First-principles data

AuRhS2 in Pmmm; r²SCAN; atomic volume: 19.3 Å³ per atom
barium manganese arsenide (BaMn2As2) in I4/mmm; vdW-DF3-opt2; computed energy band gap: 0.00 eV; vs experiment: band gap 0.86 eV (single crystal, infrared transmission)
Cs2SrNiF6 in Fm-3m; r²SCAN+U; highest spin moment in any atom-centred sphere: 1.76 μ_B
NbO(N2H6)F5·H2O in Pnma; r²SCAN+rVV10; E_above_hull: 68 meV atom⁻¹; cohesive energy (E_coh): 4.13 eV per atom; calculated density: 2.79 g/cm^3
monoclinic HfO2 in P21/c, -1% biaxial strain in the (010) plane; PET-OMat-S (machine-learned potential); strain-induced change in total energy: 1.986 meV atom⁻¹; mean biaxial stress (tension positive): -2.569 GPa
TiMnPt2 in I4/mmm, double counting: fixed, bands: r2scan, kelvin: 600; r²SCAN+DMFT at 600 K with a fixed double counting, paramagnetic; charge gap of the paramagnetic DMFT solution: 0.0 eV; maximum persistent local moment μ_loc (one Cartesian component, paramagnetic DMFT): 3.34 μ_B; largest DMFT instantaneous on-site magnetic moment (z component): 3.54 μ_B
CsRbSiTeS2 in C2/m; r²SCAN+rVV10; stiffness coefficient c46: 0.9 GPa
Ta (110) on a β-YF3-type YF3 (001) substrate; r²SCAN+rVV10 (remark: this method failed a lab check: a work of adhesion's change between two substrates); work of separation: 1.12 J/m^2; work of adhesion (limited to the metal's work of cohesion): 1.12 J/m^2; θc: 128 deg